crystal & space group & method & result & measured \\
\hline
Cs2CoF6 & Fm-3m & GGA-PBEsol & W (frontier d-orbital bandwidth) 2.30 eV; magnitude of the largest tight-binding hopping matrix element of the frontier d bands 0.018 eV; variation in orbital energy among the frontier d orbitals 2.13 eV & - \\
zinc-blende AlSb & - & GGA-PBEsol & V/N 29 Å³ per atom & volume 28.86 Å³/atom (diffraction) \\